Simulation summary

monoclinic Ba2MnB2O6 (C2/m, #12), spins antiparallel between neighbouring (110) planes | LDA+U (remark: doubtful: it includes the strain energy of another functional's geometry) | energy relative to the FM-initialized state: -6.62 meV per Mn atom
trigonal TbErCF2 (P3m1, #156) | r²SCAN (remark: 4f levels left out) | ΔE_hull: 2 meV per atom | crystal density: 8.64 g/cc
Ag3AsO4 (R3c) | HSE | computed Eg^dir: 1.56 eV | computed Eg (with SOC): 1.40 eV [observed: Ag3AsO4 (P-43n): band gap 1.55 eV (powder, diffuse reflectance), band gap 1.6 eV (powder)]
rhombohedral sodium lanthanum sulfide (R-3m, #166) | r2SCAN+rVV10 | effective mass of conduction electrons within the a–b plane: 0.68 m₀ | me* along c: 0.64 m₀
Y2Pt4ZnGa3 (P-4m2), -3.6% uniaxial strain along [110] | SevenNet-0 (machine-learned potential) | cell volume per atom: 18.5 A^3/atom
tetragonal AgCuMgSnTe4 (I-4, #82), uniaxial strain ε = +2% along [001] | r²SCAN | ⟨ε⊥⟩: -0.760 %
In2TeS2 (I41md) | r2SCAN+rVV10 | dNN(In–S): 2.47 Å | dNN(In–Te): 2.73 Å
rhombohedral titanium manganese carbide (Ti15MnC8) (R3m, #160) | r²SCAN (remark: the magnetic order is undecided) | magnetic moment per atom: 0.00 μ_B/atom
monoclinic Pb(HF2)F3 (C2/c, #15) | r2SCAN+rVV10 | E_form: -1.92 eV atom⁻¹
AlMo4 (I4/m) | GGA-PBEsol | compression modulus: 237 GPa
orthorhombic rubidium ditungstate (Pbam, #55) | r2SCAN shifted to the HSE06 gap | threshold energy for direct absorption of 1 per micrometer: 4.22 eV | computed excess of the optical onset over the energy gap: 0.88 eV | threshold energy for direct absorption of 10 per micrometer: 4.33 eV | direct absorption coefficient at 589 nm: 0.00 per μm | η_max of an ideal 0.5 μm thick solar cell (direct transitions only): 0.0 %
Ca2RhPuO6 (P21/c) | r2SCAN+U | mean atoms-in-molecules (AIM) basin volume for Ca: 11.7 Å^3 | mean atoms-in-molecules (AIM) basin volume for Rh: 11.8 Å^3 | mean atoms-in-molecules (AIM) basin volume for Pu: 14.6 Å^3 | mean atoms-in-molecules (AIM) basin volume for O: 12.8 Å^3
hexagonal EuCoOS (P63mc, #186), 300 K | r²SCAN | phononic part of the thermal conductivity for heat flow along the crystallographic a axis: 10 W m-1 K-1 | κ_lat (b axis): 10 W m-1 K-1 | lattice thermal conductivity along [001]: 5.7 W m-1 K-1
monoclinic Sc-Ni-Sn compound Sc2NiSn (P21/m, #11) | r²SCAN | C46: 2.4 GPa
hexagonal Y-Ag-Ga compound YAg2Ga (P63/mmc, #194) | r²SCAN | electric field gradient Vzz at Y: -0.84 ×10²¹ V/m² | Y-site field-gradient asymmetry parameter: 0.00 | electric field gradient Vzz at Ag: -0.31 ×10²¹ V/m² | Ag-site field-gradient asymmetry parameter: 0.00 | electric field gradient Vzz at Ga: 7.77 ×10²¹ V/m² | Ga-site field-gradient asymmetry parameter: 0.00
tetragonal cobalt zinc silicide (Co2ZnSi) (P4/mmm, #123) | PBEsol+DMFT at 600 K with a fixed double counting | minimum of the magnetic-ion character at the VBM and at the CBM (DMFT, 0 if gapless or if the gap is set by a wide band): 0.00 %